DFT results

crystal  space group  case  theory  remark  calculated Eg [eV]  measured
Ca2Ge  Pnma  start: r²SCAN  GW (G0W0@r2SCAN)  -  0.92  -
CaCoP4O12  C2/c  -  HSE06  -  5.02  -
trigonal Ta3TeI3Br4  #156  -  DD-r2SCANH with spin-orbit coupling  -  1.60  -
monoclinic W2Y2O9  #14  -  r2SCAN  -  3.64  -
orthorhombic SnPbMg2S4  #25  at the lattice parameters of Mg2PbSnSe4  r2SCAN  -  1.34  -
tetragonal Li2KBN2  #139  -  HSE06  -  4.43  -
cubic U2BaN4  #227  -  HSE06  -  2.32  -
tetragonal V2ScLuO8  #119  -  r2SCAN  -  3.15  -
HfZr5N6  P4/mmm  -  HSE06  -  0.00  -
orthorhombic SnHfO4  #65  -  DD-r2SCANH with spin-orbit coupling  -  5.21  -
AuCu3-type Al3U  -  under uniaxial strain of +2.25% in the [001] direction  PBEsol  not the ground state  0.00  unstrained Al3U (Pm-3m): band gap 0 eV (a metal, no gap)
Ba3ZnTa2O9  P-3m1  -  HSE06  -  4.99  -
hexagonal AgSrP  #194  -  optB88-vdW  -  0.24  -
orthorhombic Al6N3P2As  #25  16 GPa  HSE06  -  0.00  -
BaBi2Sc2O7  R32  -  HSE06  -  4.74  -
monoclinic ordered Cd0.25Zn0.75Se0.5Te0.5  #8  -  AM05  -  0.56  -
MnOAt2  C2/m  -  HSE06  -  0.00  -
monoclinic AgCu4P3O12  #15  -  HSE06  -  3.14  -
tetragonal AuCsBr3 perovskite  #139  -  HSE06  -  0.74  optical gap 1.6 eV (distorted perovskite, optical reflectivity)
hexagonal Zn4AuZr  #191  ε_biax = +1.6% in the (11-20) plane  HSE12s+SOC  -  0.00  -
hexagonal In3CuSc3Si2  #189  -  r2SCAN  -  0.00  -
Au9InSn2  P-1  -  HSE06  -  0.00  -
Li4WO5  I4  -  HSE06  -  4.82  Li4WO5 (P-1): optical gap 4.12 eV (powder, absorption onset in UV-Vis diffuse reflectance)
hexagonal Ba3BO7P  #186  -  GW (G0W0@r2SCAN)  -  5.85  -